DFT results

compound, space group, system, method, remark, result, experimental value
Fe2Co3Ga, P-3m1, -, DFT-r2SCAN, -, calculated density 8.67 g cm⁻³; energy relative to the most stable decomposition products 5 meV atom⁻¹; cohesive energy of the solid 4.64 eV atom⁻¹; density of states at the Fermi level 0.19 per eV per atom, -
ZnSi2O5(001), Cmcm, 4.9-Å-thick slab, mTASK, -, surface EA 2.05 eV, -
Zr2S(210), Pnnm, -, DFT-PBEsol, -, γ_surf 1.66 J/m², -
Hf4SbAs2P, P-6m2, -, DFT-r2SCAN, -, V/N 20.3 A^3/atom, -
CaNiIn5, P4/mmm, -, DFT-r2SCAN, -, real part of the dielectric function at 633 nm -14; imaginary part of the relative permittivity at 633 nm 27, -
PbNbS2, P6_3/mmc, -, DFT-r2SCAN, -, Pb 6s partial density of states at the Fermi level per eV per Pb atom 0.066; Pb 6p partial density of states at the Fermi level per eV per Pb atom 0.26; Nb 4d partial density of states at the Fermi level per eV per Nb atom 0.67; S 3p partial density of states at the Fermi level per eV per S atom 0.084, -
Ti2NbSi, Cmcm, (021) surface, DFT-r2SCAN, -, γ_surf 2.43 J/m², -
Sr2In3Sn2, C2/m, -, DFT-r2SCAN, -, Sr 4d partial density of states at the Fermi level per eV per Sr atom 0.45; In 5s partial density of states at the Fermi level per eV per In atom 0.12; In 5p partial density of states at the Fermi level per eV per In atom 0.30; Sn 5s partial density of states at the Fermi level per eV per Sn atom 0.041; Sn 5p partial density of states at the Fermi level per eV per Sn atom 0.48, -
S4N2, P4_2nm, -, r2SCAN+rVV10, -, calculated density 2.24 g cm⁻³; energy relative to the most stable decomposition products 435 meV atom⁻¹; cohesive energy of the solid 3.21 eV atom⁻¹, S4N2 (phase not stated): density 2.21 g/cm³
Al6Ge5, R-3c, -, vdW-DF-cx, doubtful: it includes the strain energy of another functional's geometry, E_form 0.03 eV atom⁻¹, -
ZnNiCrO(PO4)2, Pnma, -, r2SCAN+U shifted to the HSE06 gap, -, static refractive index n(0) 1.88; ε_inf 3.53; real part of the complex refractive index at 589 nm 1.95; long-wavelength birefringence 0.153; 589 nm birefringence 0.243; direct absorption onset at α = 1 μm⁻¹ 2.75 eV, -
Pa2Ir6B, Fm-3m, -, DFT-r2SCAN, -, Pa 6d partial density of states at the Fermi level per eV per Pa atom 0.058; Pa 5f partial density of states at the Fermi level per eV per Pa atom 0.20; Ir 5d partial density of states at the Fermi level per eV per Ir atom 0.60; B 2p partial density of states at the Fermi level per eV per B atom 0.010, -
Ca2NpF8, I4/mmm, -, r2SCAN+U, -, μ0M 0.21 T, -
Rb2Pb(SeO3)2, R-3m, -, DFT-r2SCAN, -, electron mass m* in the basal (ab) plane 0.40 mₑ; me* along c 0.71 mₑ, -
TiCo3Al2, P4/mmm, -, DFT (LDA), -, magnetic moment 0.04 μ_B/atom, -
chalcopyrite LiGaTe2, -, -, B3LYP, -, V/N 31.4 A^3/atom, -
CsKAu2Cl8, P-1, "(2,2) superlattice", DFT-r2SCAN, doubtful, electron effective mass 5.27 mₑ, -
Na3BiO4, P2/c, -, r2SCAN shifted to the HSE06 gap, -, computed absorption threshold measured from the band-gap energy 0.32 eV; direct absorption onset at α = 10 μm⁻¹ 3.42 eV; direct contribution to the absorption coefficient at 589 nm 0.00 per μm; ideal solar conversion efficiency of a 0.5 micron thick PV cell without phonon-assisted absorption 6.1 %, -
ZnIr2S5, P2_1/m, -, r2SCAN+rVV10, -, calculated density 6.99 g cm⁻³; cohesive energy of the solid 4.63 eV atom⁻¹, -
C, R-3m, -, r2SCAN+rVV10, -, layer thickness z_max − z_min from atomic coordinates 6.25 Å; lattice strain on going from bulk to free-standing monolayer 0.0 %; bulk layer spacing d 8.17 Å; shortest interlayer contact 3.38 Å, -
Sr3Ga3TaSi2O14, P321, -, DFT-PBE, -, V/N 13.6 A^3/atom, volume 13.15 Å³/atom (diffraction)
W2Ru5Ir, Amm2, -, DFT-PBEsol, -, bulk modulus B 350 GPa, -
Y2CuGe, P2_1/m, -, DFT-r2SCAN, -, magnetic moment 0.21 μ_B/atom, -
Li2Ti2CoIrSi2, I-42d, "temperature: 900, bands: hse06, carriers: holes, doping: 19", "AMSET without the carriers' screening of phonons (r2SCAN's bands fitted to HSE06's, with spin-orbit coupling)", -, "p-type Seebeck coefficient S (10¹⁹ cm⁻³, 900 K, AMSET) 645 μV/K; peak thermoelectric power factor (PF) for holes calculated with AMSET at 900 K 42.3 μW/(cm K²); AMSET best-axis power factor S²σ at optimal hole doping at 900 K 50.2 μW/(cm K²); AMSET p-type PF_best/PF_worst at 900 K and the optimal doping for the best axis 1.9; peak p-type ZT at 900 K with an assumed lattice thermal conductivity 1.96", -